{"formula": "sinoite (Si2N2O)", "case": "under biaxial strain of -1.5% in the (010) plane", "xc": "PBEsol", "average volume per atom [Å^3/atom]": 11.7, "lab value": "unstrained Si2N2O (Cmc21): volume 11.76 Å³/atom (diffraction)"}
{"formula": "RaOs2F12", "sg": "P-1, No. 2", "xc": "HSE06", "calculated single-layer band gap [eV]": 3.77}
{"formula": "RbMnP", "sg": "P4/nmm, No. 129", "case": "calculated at 300 K", "xc": "r²SCAN+rVV10", "median speed of heat-carrying phonons along the lowest-κ direction [km/s]": 0.95, "median heat-carrier lifetime in the least thermally conductive direction [ps]": 30}
{"formula": "Sr2SnBiN", "sg": "P4/mmm, No. 123", "xc": "r²SCAN+rVV10", "enthalpy of formation [eV atom⁻¹]": -0.72}
{"formula": "Ni3S", "sg": "Cmcm, No. 63", "case": "under biaxial strain of +4.5% in the (001) plane", "xc": "r²SCAN", "lowest optical phonon frequency at Γ (imaginary shown as negative) [cm^-1]": 82.63}
{"formula": "Li6NIBr2", "sg": "C2/m, No. 12", "xc": "r²SCAN + spin-orbit coupling", "valence-band spin splitting [meV]": 0.00, "VB spin-splitting coefficient α [eV Å]": 0.00, "spin-splitting energy ΔE (CB) [meV]": 0.00, "conduction-band spin-splitting coefficient α [eV Å]": 0.00}
{"formula": "hexagonal BaNiO3(11-20)/cubic PbTe(110) interface", "xc": "r²SCAN+rVV10", "work of separation [J/m2]": 0.75, "closest atomic contact across the interface [Å]": 2.38, "interfacial dipole [eV]": -0.39}
{"formula": "Sn2Se3", "sg": "R-3m, No. 166", "xc": "r²SCAN+rVV10", "average volume per atom [Å^3/atom]": 26.0}
{"formula": "Fe2Al5", "sg": "P63/mmc, No. 194", "xc": "r²SCAN", "rigidity modulus [GPa]": 89.2, "modulus of elasticity in tension [GPa]": 214, "Poisson's ratio": 0.20, "theoretical density [g cm⁻³]": 4.20, "bulk modulus −V(∂P/∂V) [GPa]": 119, "universal anisotropic index": 0.04, "lab value": "Fe2Al5 (Cmcm): density 3.963 g/cm³ (X-ray)"}
{"formula": "Ba2O", "sg": "P4/nmm", "xc": "HSE06", "average volume per atom [Å^3/atom]": 41.8}
{"formula": "C34H20CaO8", "sg": "P-1, No. 2", "xc": "r²SCAN+rVV10", "stiffness coefficient c45 [GPa]": -4.1, "stiffness coefficient c46 [GPa]": 6.6, "stiffness coefficient c56 [GPa]": -1.3}
{"formula": "diopside (CaMgSi2O6)", "sg": "C2/c, No. 15", "case": "calcium monovacancy", "xc": "HSE06", "(2-/-) thermodynamic transition level above the valence band edge [eV]": 1.53, "(2-/-) thermodynamic transition level below the conduction band edge [eV]": 5.48}